At the DFT-r2SCAN level, monoclinic LaCuAg in C2/m shows a bulk modulus of 68 GPa.
At the r2SCAN+D4 level, rock-salt TiC in Fm-3m shows a bulk modulus of 267 GPa. Experimentally, TiC (Fm-3m) has a bulk modulus of 240.1 GPa.
At the DFT-r2SCAN level, tetragonal CaY2Ir2 in P4/mbm shows a bulk modulus of 93 GPa.
At the DFT-r2SCAN level, Ni3AgCu2Al2 in Pmmm shows a bulk modulus of 168 GPa.
According to r2SCAN+rVV10, triclinic NbAsO4 in P-1 has a bulk modulus of 50 GPa.
At the DFT-r2SCAN level, rhombohedral BaPd4CuSb2 in R-3m shows a bulk modulus of 82 GPa.
At the BLYP level, alpha-AgGaO2 in R-3m shows a bulk modulus of 123 GPa. As measured, it has a bulk modulus of 169 GPa (3-layer polytype, powder, synchrotron XRD to 9.7 GPa).
According to DFT-r2SCAN, triclinic La2SiO4(CO3) in P-1 has a bulk modulus of 112 GPa.
According to r2SCAN+rVV10, triclinic Sb3AsO6 in P-1 has a bulk modulus of 21 GPa.
At the DFT-PBEsol level, SrNb2O6 in C2/m shows a bulk modulus of 96 GPa.
At the DFT-PBEsol level, Mg2HgZn2Te5 in R3m shows a bulk modulus of 42 GPa.
According to DFT-PBEsol, tetragonal PbSiS4 in I-4 has a bulk modulus of 15 GPa.
At the r2SCAN+rVV10 level, Y2Se in Cmcm shows a bulk modulus of 63 GPa.
At the r2SCAN+rVV10 level, orthorhombic NaBNH5 in Pbca shows a bulk modulus of 16 GPa.
At the DFT-PBEsol level, CsAgC2 in P4/mmm shows a bulk modulus of 27 GPa.
According to LAK, hydroxyl topaz (Al2SiO4(OH)2) in Pnma has a bulk modulus of 168 GPa.
At the DFT-r2SCAN level, hexagonal Yb2Sn in P6_3/mmc shows a bulk modulus of 45 GPa.
According to DFT-r2SCAN, rhombohedral ZnHfF6 in R-3 has a bulk modulus of 14 GPa.
According to SevenNet-0 (machine-learned potential), Rb4NaH5 in R-3m has a bulk modulus of 14 GPa.
According to DFT-r2SCAN, tetragonal MnFeSb in P4/nmm has a bulk modulus of 80 GPa.
At the DFT-r2SCAN level, orthorhombic ZrMn4Ge6 in Fmm2 shows a bulk modulus of 97 GPa.
At the r2SCAN+rVV10 level, orthorhombic Ba3GeS5 in Pnma shows a bulk modulus of 44 GPa.
At the DFT-r2SCAN level, NiCo3As3S5 in R3 shows a bulk modulus of 124 GPa.
According to DFT-r2SCAN, tetragonal Mg5ZnSn in P4/mmm has a bulk modulus of 47 GPa.
According to DFT-r2SCAN, tetragonal Y4Mg3Cu in P4/mmm has a bulk modulus of 48 GPa.
At the r2SCAN+U+rVV10 level, rhombohedral HfV2O7 in R-3 shows a bulk modulus of 18 GPa.
According to DFT-r2SCAN, Ba2ThGeO6 in Fm-3m has a bulk modulus of 153 GPa.
At the r2SCAN+rVV10 level, orthorhombic Ca3InSb2N in Immm shows a bulk modulus of 57 GPa.
According to DFT-r2SCAN, VMo3 in Fm-3m has a bulk modulus of 258 GPa.
According to r2SCAN+rVV10, K2Sn2Se5 in C2/c has a bulk modulus of 26 GPa.
According to r2SCAN+rVV10, rhombohedral Cs3RbCr3GeBr6Cl6 in R-3m has a bulk modulus of 33 GPa.
At the r2SCAN+rVV10 level, orthorhombic NbGaGe in Fdd2 shows a bulk modulus of 152 GPa.